[HSE06] PbSi3Ge4 [R3m], -2.25% (0001) biaxial strain: volume = 22.8 Å³ per atom
[r²SCAN] Mn2Ti [P6_3/mmc]: volume = 14.2 Å³ per atom [observed: volume = 13.27 Å³/atom (diffraction)]